Simulation summary

According to r2SCAN, Ag3InGa2Se6 [I-4] has an ion-clamped dielectric constant (r²SCAN) of 7.92.

At the r²SCAN+rVV10 level, P-4m2 InGaAs2(112) [zincblende (110)] covered by Immm CsO(011) shows an interface separation energy of 0.264 J m-2, a minimum atom–atom distance between film and substrate of 3.59 Å and an interfacial dipole energy of -2.25 eV.

According to r²SCAN+SOC, free carriers (electrons) in Sr5Te4S [I4/mmm] has an absolute Seebeck coefficient S(T = 300 K) at doping level N = 1e+18 cm⁻³ of -468 μV K⁻¹, an absolute Seebeck coefficient S(T = 300 K) at doping level N = 1e+19 cm⁻³ of -278 μV K⁻¹, an absolute Seebeck coefficient S(T = 300 K) at doping level N = 1e+20 cm⁻³ of -113 μV K⁻¹ and an absolute Seebeck coefficient S(T = 300 K) at doping level N = 1e+21 cm⁻³ of -29 μV K⁻¹.

According to r2SCAN, Nd3Zn11 [Immm] has a mean Bader basin volume V_Bader of Nd of 20.4 Å3 and a mean Bader basin volume V_Bader of Zn of 17.9 Å3.

At the r2SCAN level, TaNi4Ga [C2/m] shows a DOS at the Fermi level (SOC included) of 0.43 per eV per atom.

At the r2SCAN level, Ni2RuIr [I-4m2] shows a C11 of 411 GPa, a C12 of 250 GPa, a C13 of 222 GPa, a C33 of 473 GPa, a C44 of 191 GPa and a C66 of 215 GPa.

At the r²SCAN+U level, Sr2YbMoO6 [P21/c] shows a ΔHf of -3.00 eV/atom.

At the MS0 level, VMo2 [P-3m1] shows an electronic density of states near the Fermi level (within about 0.2 eV) of 0.547 states/eV per atom, an average vF of 6.434 10⁵ m/s and a relative energy E_rel (reference: I4/mmm structure) of 18.71 meV atom⁻¹.

At the r2SCAN level, cesium zirconate [Cmcm] shows an average electron effective mass of 0.91 m_0.

At the OFR2 level, Mo2ZrCN2 [P3m1] shows a ΔHf of -0.67 eV/atom.

According to r²SCAN+U, Li2MnFe(BO3)2 [Cc] has a maximum spin moment within an atomic sphere of 4.12 Bohr magnetons and a relative energy of the lowest-lying non-altermagnetic spin structure (lowest altermagnet taken as zero) of -4.4 meV per magnetic atom.

According to r2SCAN, BaMgIr [P4/nmm] has a DOS at the Fermi level (SOC included) of 0.55 per eV per atom.

At the r²SCAN+rVV10 level, Pnma MoO3(100) covered by F-43m ZnS(110) shows an interface separation energy of 0.308 J m-2, a minimum atom–atom distance between film and substrate of 2.18 Å and an interfacial dipole energy of -0.160 eV.

According to HSE06, a random substitutional alloy of TixCe1−xO2 (x = 0.975) [Pbca] has a calculated energy gap of 3.88 eV.

According to r²SCAN shifted to the HSE06 gap, CuMg2IrO6 [P1] has a long-wavelength refractive index of 3.21, an electronic dielectric constant of 10.3, a long-wavelength birefringence of 0.657, a 589 nm birefringence of 1.170 and an E_onset (direct absorption, α = 1/μm) of 1.69 eV.

At the SevenNet-l3i5 (machine-learned potential) level, MoNi9As2 [P4/mmm] shows an atomic volume of 11.5 Å^3/atom.

Experiment gives SrCuSb (P63/mmc) a Debye temperature of 279 K (polycrystal, from elastic constants, from room-temperature ultrasonic sound velocities). At the r²SCAN+rVV10 level, SrCuSb [P63/mmc] shows an average phonon frequency of 118 cm^-1, a θD (from mean phonon frequency) of 227 K, a widest phononic band gap of 0 cm^-1, a zero-point vibrational energy of 22.0 meV atom⁻¹ and a cv at 298 K of 0.266 J/g·K.

At the r2SCAN level, HfZr2In [P4/mmm] shows a CIELAB lightness L* of 78, an a* coordinate in CIELAB color space of 3, a CIE 1976 b* coordinate of 5 and a CIELAB chroma C* of 6.

According to HSE06, Cs4TeSe [P4/mmm] has a ΔHf of -1.16 eV/atom.

According to r2SCAN, lanthanum heptatantalate [P-6c2] has a ΔHf of -3.21 eV/atom.

According to PBEsol, W5Cr [P4/mmm] (cell parameters taken from V5Cr) has a minimum optical phonon frequency ω_min at the Γ point (imaginary modes negative) of 110.9 cm^-1.

At the r2SCAN level, Ru7B3 [P63mc] shows a bulk modulus of 313 GPa.

According to the study of a defect (r²SCAN, along one configuration coordinate), Si-site Rh in NiSi64 [R-3m] has a defect emission linewidth (FWHM) at room temperature of 0.23 eV and a total Huang-Rhys (HR) factor of the defect centre of 6.0.

At the r²SCAN with HSE06's shift level, a-Ge44Se34Si22 (remark: a learned potential made the glass) shows a refractive index n at λ = 1550 nm of 3.825.

At the r²SCAN+rVV10 level, As2Se2S(2 0 1) [C2/m] (Se termination above S, from the bulk band edges) shows a VBM depth below vacuum of 5.37 eV.

According to r2SCAN, LuTi2Ga4 [I4/mmm] has a shortest Ga–Ga bond length of 2.59 Å, a shortest Ti–Ti bond length of 2.76 Å and a shortest Lu–Ga bond length of 2.85 Å.

According to r2SCAN, TaW2Mo [F-43m] has an interband imaginary permittivity ε″ at 0.5 eV of 39, an interband imaginary permittivity ε″ at 0.75 eV of 38, an interband imaginary permittivity ε″ at 1 eV of 31, an interband imaginary permittivity ε″ at 1.25 eV of 33, an interband imaginary permittivity ε″ at 1.5 eV of 32 and an interband imaginary permittivity ε″ at 2 eV of 20.

At the r2SCAN level, tetragonal Rh2MnSb(1 1 2) (Rh2MnSb termination above Rh2MnSb) shows a work function Φ of 4.44 eV.

According to r2SCAN, Sr2PdZn3 [Pmm2] has a mean Bader basin volume V_Bader of Sr of 20.5 Å3, a mean Bader basin volume V_Bader of Pd of 30.2 Å3 and a mean Bader basin volume V_Bader of Zn of 25.5 Å3.

According to r2SCAN, V6MoRh [Cmmm] has a worst-axis resistivity scaling figure of merit ρ0 × λ of 9.63 ×10⁻¹⁶ Ω m².

At the r²SCAN+rVV10 level, CuMg2GeSe4 [I-42m] shows an atomic volume of 24.7 Å^3/atom.

According to r2SCAN, HgCd3Te4 [P-4m2] has a (∂Eg/∂T)_V at room temperature of -0.08 meV/K, a fixed-lattice el-ph contribution to ΔEg(ZPR) of -26 meV and a phonon-induced band gap shift at room temperature (fixed lattice, including zero-point motion) of -41 meV.